| composition | unit-cell volume [Å³], experimental |
|---|---|
| Sb2S3 (Pnma, Z = 4, diffraction) | 487 |
| BaCuP2O7 (P-1, 22 atoms per cell, diffraction) | 282 |
| EuSe (Fm-3m, 8 atoms per cell) | 237 |
| Ta4CoSi (P4/mcc, Z = 2, polycrystal, 300 K, powder X-ray Rietveld) | 190 |
| PbMg2 (CaF2 type, Fm-3m, Z = 4) | 314 |
| Li2MgPb (Cu2MnAl type, Fm-3m, Z = 4) | 312 |
| Pr2Hf2O7 (cubic pyrochlore, Fd-3m, 88 atoms per cell, 1.5 K, neutron powder diffraction) | 1210 |
| C9H11NOS (P-1, Z = 2, 223 K, diffraction) | 461 |